{"compound": "trigonal AlB2N2P", "space_group": "P3m1, No. 156", "system": "(0001)-plane biaxial strain: -1%", "method": "BLYP", "computed Eg (direct) [eV]": 1.532}
{"compound": "α-magnesium hydride", "system": "P = 2.5 GPa", "method": "PW91", "computed Eg (direct) [eV]": 4.737}
{"compound": "rhombohedral ordered Al0.5Ga0.5N", "space_group": "R-3m, No. 166", "method": "DFT-PBEsol", "computed Eg (direct) [eV]": 2.828}
{"compound": "antifluorite Na2S", "space_group": "Fm-3m", "method": "rVV10", "computed Eg (direct) [eV]": 2.305}
{"compound": "half-Heusler titanium nickel tin", "space_group": "F-43m, No. 216", "method": "GW (G0W0@PBE)", "computed Eg (direct) [eV]": 1.604}
{"compound": "monoclinic SnWO5", "space_group": "Pm, No. 6", "method": "DFT-HSE06", "computed Eg (direct) [eV]": 2.336}
{"compound": "trigonal yttrium oxyfluoride", "method": "HSE06@PBE", "computed Eg (direct) [eV]": 6.841, "experiment": "band gap = 7.2 eV (powder)"}
{"compound": "wurtzite ZnO", "space_group": "P63mc", "system": "+2% uniaxial strain along [0001], other dimensions held", "method": "HSE06@PBE", "computed Eg (direct) [eV]": 2.495, "experiment": "unstrained ZnO (adamantine, P63mc): band gap = 3.3 eV (300 K)"}